r2SCAN, harmonic gives La<sub>3</sub>AlO (lanthanum aluminum oxide) [#221] a high-to-low edge ratio of the lowest-lying vibrational band gap at the r2SCAN level (1 if no gap opens) of 1.64, a zero-point energy (ZPE) calculated with r2SCAN of 29.4 meV/atom, a r2SCAN vibrational entropy at 298 K of 186.5 J/(mol K) and a harmonic heat capacity C<sub>V</sub> at 298 K (r2SCAN) of 117.0 J/(mol K). r2SCAN, harmonic, at constant volume gives LiCuSe [P4/nmm] (element: Cu) a harmonic heat capacity C<sub>V</sub> at 298 K (r2SCAN) of 70.5 J/(mol K). PET-MAD, by thermodynamic integration gives Ca<sub>3</sub>Cu<sub>3</sub>Ge<sub>4</sub> (calcium copper germanide) [#63] a m.p. (universal ML force field) of 1233 K, a heat of fusion by a universal potential of 213 kJ/mol and a ΔV/V on melting (uMLIP) of 5.5 %. PET-OMAD-S (machine-learned potential) gives YCo<sub>2</sub>Si<sub>2</sub> (yttrium cobalt silicide) [#139] a lowest q = 0 optical phonon frequency ν<sub>opt</sub> (minus sign if imaginary) of 174.7 cm⁻¹, a coefficient of linear expansion at 300 K averaged over the three principal axes of 8.203 ppm/°C, a macroscopic Grüneisen parameter at 300 K of 1.448, an isobaric heat capacity at 300 K of 108.95 J/(mol K) and a standard entropy at 298.15 K of 116.50 J/(mol K). DFT (PBEsol) predicts that hexagonal close-packed lutetium (Lu) has a standard entropy at 298.15 K of 50.00 J/(mol K). Measurements on it find a standard entropy of 51.4 J/(mol K) (hcp (A3), 298 K). DFT (PBEsol) predicts that rock-salt YSb [Fm-3m] has a coefficient of linear expansion at 300 K averaged over the three principal axes of 10.79 ppm/°C, a macroscopic Grüneisen parameter at 300 K of 1.503, an isobaric heat capacity at 300 K of 49.20 J/(mol K) and a standard entropy at 298.15 K of 77.90 J/(mol K). a learned potential, harmonic, at constant volume, on a structure that the potential relaxed and DFT didn't predicts that CsCaLaTe3 [Cmcm] (element: Cs) has a lattice specific heat C<sub>v</sub> at 298 K (harmonic phonons, ML potential) of 145.8 J/(mol K). DFT (PBEsol) gives fcc lanthanum (La) [#225] a macroscopic Grüneisen parameter at 300 K of 0.139, an isobaric heat capacity at 300 K of 25.96 J/(mol K) and a standard entropy at 298.15 K of 58.96 J/(mol K). Experimentally, La (P63/mmc) has a Grüneisen parameter of 1 (approximate) and a standard entropy of 57.3 J/(mol K) (298 K). Experimentally, La (double hexagonal close packed, P63/mmc) has a heat capacity of 27.1 J/(mol K). harmonic phonons (r2SCAN+U, with PBEsol+U's Born charges) predicts that chromium oxide hydroxide (CrO(OH)) [#31] has a vibrational contribution to the entropy at T = 298 K from r2SCAN with a Hubbard U correction of 41.2 J/(mol K), a lowest phonon frequency at cell-doubling wave vectors (r2SCAN+U, negative if imaginary) of 150 cm⁻¹, a r2SCAN+U top-to-bottom frequency ratio of the first phonon gap (1 if gapless) of 1.6, an ω<sub>max</sub>(Γ) (r2SCAN+U, no LO-TO splitting) of 2427 cm⁻¹, a frequency of the most unstable phonon mode from r²SCAN+U (negative, or 0 if all modes are stable) of 0 cm⁻¹ and a minimum Γ-point optical phonon frequency using r2SCAN with a Hubbard U correction (imaginary modes negative) of 223 cm⁻¹. r2SCAN, harmonic, at constant volume predicts that potassium copper trifluoride (KCuF3) [#127] has a harmonic heat capacity C<sub>V</sub> at 298 K (r2SCAN) of 111.5 J/(mol K). PBEsol, harmonic predicts that La<sub>3</sub>Ru intermetallic [#62] has a ratio of upper to lower edge frequency of the lowest phonon band gap (PBEsol, 1 if no gap) of 1, a ZPE (PBEsol) of 13.5 meV/atom and a vibrational contribution to the entropy at T = 298 K from DFT-PBEsol of 212.4 J/(mol K). PET-OMAD-S (machine-learned potential) gives 2H-SiC [P63mc] a lowest q = 0 optical phonon frequency ν<sub>opt</sub> (minus sign if imaginary) of 256.7 cm⁻¹, a coefficient of linear expansion at 300 K averaged over the three principal axes of 2.493 ppm/°C, a linear thermal expansion coefficient perpendicular to the c axis at 300 K of 1.629 ppm/°C, a CTE ∥ c at 300 K of 4.222 ppm/°C, a macroscopic Grüneisen parameter at 300 K of 0.727 and an isobaric heat capacity at 300 K of 27.30 J/(mol K). In experiments on SiC (6H, P63mc), the linear thermal expansion coefficient is 4.3 10⁻⁶/K and the linear thermal expansion coefficient is 4.2 10⁻⁶/K (in the basal plane, 273 to 696 K). In experiments on SiC (phase not stated), the Grüneisen parameter is 0.76 (high-temperature value, thermal expansion) and the heat capacity is 27.6 J/(mol K) (single crystal, whisker). In experiments on SiC (α, hexagonal, P63mc), the linear thermal expansion coefficient is 4.8 10⁻⁶/K (single crystal, along c, 293 to 1073 K). PET-OMAD-S (machine-learned potential) predicts that LaPb<sub>3</sub> intermetallic [#221] (at p = 4 GPa) has a lowest q = 0 optical phonon frequency ν<sub>opt</sub> (minus sign if imaginary) of 61.88 cm⁻¹, a coefficient of linear expansion at 300 K averaged over the three principal axes of 16.60 ppm/°C, a macroscopic Grüneisen parameter at 300 K of 2.154, an isobaric heat capacity at 300 K of 101.84 J/(mol K) and a standard entropy at 298.15 K of 213.16 J/(mol K). In experiments on LaPb3 (Pm-3m) at ambient pressure, the linear thermal expansion coefficient is 17.7 10⁻⁶/K (298 K, thermal expansion measured between 77 and 900 K). a learned potential, quasi-harmonic to first order, at constant pressure, on a structure that the potential relaxed and DFT didn't predicts that NaBaTa2O6 [Fm-3m] has a MLIP-predicted specific heat at constant pressure at 300 K of 203 J/(mol K). DFT (PBEsol) gives α-tin monotelluride (SnTe) a coefficient of linear expansion at 300 K averaged over the three principal axes of 18.63 ppm/°C, a linear thermal expansion coefficient perpendicular to the c axis at 300 K of 18.37 ppm/°C, a macroscopic Grüneisen parameter at 300 K of 1.994, an isobaric heat capacity at 300 K of 50.86 J/(mol K) and a standard entropy at 298.15 K of 100.04 J/(mol K). Experimentally, SnTe (Fm-3m) has a linear thermal expansion coefficient of 20.8 10⁻⁶/K (300 K). Experimentally, SnTe (NaCl type, Fm-3m) has a heat capacity of 12 cal/(mol K) (300 K). Experimentally, SnTe (cubic, Fm-3m) has a linear thermal expansion coefficient of 21 10⁻⁶/K (270 K) and a standard entropy of 103 J/(mol K). DFT (PBEsol) gives OsSe2 [Pa-3] a lowest q = 0 optical phonon frequency ν<sub>opt</sub> (minus sign if imaginary) of 120.8 cm⁻¹, a coefficient of linear expansion at 300 K averaged over the three principal axes of 6.202 ppm/°C, a macroscopic Grüneisen parameter at 300 K of 1.548, an isobaric heat capacity at 300 K of 69.69 J/(mol K) and a standard entropy at 298.15 K of 84.48 J/(mol K).